formula  space group  system  theory  remark  result  experimental value
Al4Se3Po2  C2/m  -  r2SCAN+SOC  -  atomic volume 24.0 Å³/atom  -
(130)-oriented monoclinic ZnTiNb<sub>2</sub>O<sub>8</sub> surface  C2/c  -  r2SCAN+rVV10  -  specific surface energy 1.15 J/m2  -
monoclinic Y<sub>2</sub>Cu<sub>2</sub>O<sub>5</sub>  C2/m  -  HSE  -  density of states N(E) averaged over approximately E<sub>F</sub> ± 0.2 eV 0.197 states/eV per atom  -
monoclinic Cu<sub>2</sub>SiSe<sub>3</sub>  Cc  substitutional nickel impurity at the copper site, at (0.01, 0.25, 0.5), Wyckoff 4a  HSE  -  (+/0) level relative to the valence band maximum 0.19 eV; (+/0) level's depth below the conduction band minimum 1.21 eV  -
ErAsSe  Pnma  -  r²SCAN  -  average on-site harmonic force constant for erbium 122 N/m; average on-site harmonic force constant for arsenic 101 N/m; average on-site harmonic force constant for selenium 120 N/m  -
monoclinic MgAlO(PO<sub>4</sub>)  P2<sub>1</sub>/c  T/K = 300  r²SCAN  -  lattice thermal conductivity 8.1 W/m-K; k<sub>L</sub> (no isotope scattering) 8.1 W/m-K; lattice contribution to the thermal conductivity with 100 nm grains 5.0 W/m-K; lattice thermal diffusivity α<sub>L</sub> 3.7 mm²/s; constant-volume volumetric heat capacity ρc_v 2.17 MJ/(m³ K); heat-capacity-weighted phonon–phonon linewidth in per cent of frequency 1.4  -
(001)-oriented orthorhombic MgAl<sub>2</sub>O<sub>4</sub> surface  Cmcm  outermost layer O, subsurface Al, from the bulk band edges  HSE  -  valence band maximum below the vacuum level 8.26 eV  -
ZrMn2  P63/mmc  -  r²SCAN  -  bulk modulus 85 GPa  bulk modulus 150 GPa (powder, high-pressure X-ray diffraction)
Na2TiF6  P321  -  r²SCAN  signs depend on the cell's orientation  second harmonic generation (SHG) coefficient d<sub>11</sub> 0.02 pm/V  -
hexagonal MgV<sub>4</sub>AlC<sub>2</sub>  P-6m2  -  r²SCAN  -  n(V 3d) per atom summed over filled states 3.9; occupied V 3d band center relative to the Fermi level -2.40 eV; n(Al 3p) per atom summed over filled states 2.3; occupied Al 3p band center relative to the Fermi level -3.41 eV; n(C 2p) per atom summed over filled states 3.3; occupied C 2p band center relative to the Fermi level -4.59 eV  -
Nb4Mo3Ni2  P-3m1  -  r²SCAN  -  atomic volume 15.7 Å³/atom  -
tetragonal RuIn<sub>3</sub>  P4<sub>2</sub>/mnm  neutral indium vacancy, Wyckoff position 4c at (0, 0.5, 0), In-rich limit  r²SCAN  -  formation energy before geometry optimization 2.73 eV  -
rhombohedral MnCr<sub>2</sub>TiO<sub>6</sub>  R3  -  HSE  -  optical dielectric constant 5.29; index of refraction (n) 2.30; optical anisotropy Δn 0.042; optical reflectivity at photon energies below E<sub>g</sub> 0.155; α<sub>e</sub> 14.4 Å³ per formula unit  -
TiCoPdZn  P4mm  -  r²SCAN  -  intraband plasma frequency 4.33 eV; Fermi velocity v<sub>F</sub> (rms) 4.96 ×10⁵ m/s; ρ·λ 13.5 ×10⁻¹⁶ Ω m²; ω<sub>p</sub>,min 3.49 eV; largest principal value of ω<sub>p</sub> 4.69 eV; best-axis ρλ 12.1 ×10⁻¹⁶ Ω m²  -
MgSc2ZrO6  R3  -  r2SCANh  -  enthalpy of formation -3.63 eV/atom  -
tetragonal Hf<sub>2</sub>MoCo  P4/mmm  -  r²SCAN  -  magnitude of the Mo quadrupole coupling constant 3.10 MHz; highest-frequency Mo NQR line 0.931 MHz; Co-site V<sub>zz</sub> -3.66 ×10²¹ V/m²; EFG asymmetry parameter η at the Co site 0.00; magnitude of the Co quadrupole coupling constant 37.2 MHz; highest-frequency Co NQR line 7.97 MHz  -
(11-20)-oriented trigonal Pt<sub>2</sub>In<sub>3</sub> surface  P-3m1  -  r2SCAN+rVV10  -  vacuum work function 4.65 eV  -
orthorhombic Mg<sub>2</sub>SeS  Pmc2<sub>1</sub>  -  r²SCAN  -  ω<sub>max</sub>(Γ) of the simulation cell 345.5 cm^-1; mixing enthalpy with respect to P63mc MgSe and P63mc MgS 4.695 meV/atom  -
cubic ThRhSb  F-43m  -  G0W0@HSE06 with spin-orbit coupling  -  E<sub>inv</sub> (G0W0, negative for inverted bands) 1.66 eV; G0W0 class margin 1.66 eV  -
fcc Cu (100) on top of NaCl-type TmN (100)  -  -  r2SCAN+rVV10  -  minimum interfacial distance 2.12 Å; potential step due to the interface dipole 1.65 eV  -
monoclinic Ca<sub>5</sub>In  C2/m  -  r²SCAN  -  total magnetic moment per atom 0.00 Bohr magnetons per atom  -
monoclinic SbTeI  C2/m  -  HSE  -  calculated smallest direct band-gap energy E<sub>g</sub>,dir 1.62 eV; calculated band-gap energy (incl. SOC) 1.05 eV; calculated minimum direct band gap with spin-orbit coupling 1.38 eV  SbTeI (phase not stated): optical gap 1.25 eV (along c, E parallel to c)
rhombohedral Ca<sub>2</sub>LaSbO<sub>6</sub>  R-3  Sb-121 Moessbauer spectrometry  r²SCAN  -  Sb isomer shift δ (vs. InSb) 8.12 mm/s; e²qQ for Sb 1.11 mm/s; Sb-site V<sub>zz</sub> -2.52 ×10²¹ V/m²; EFG asymmetry parameter η at the Sb site 0.00  -
orthorhombic Cs<sub>2</sub>TlCl<sub>5</sub>  Pnma  -  r2SCAN+rVV10  -  m<sub>e</sub>* along b 0.54 m_e; effective electron mass in the a direction 0.86 m_e; electron effective mass m<sub>e</sub>* along the c direction 4.9 m_e  -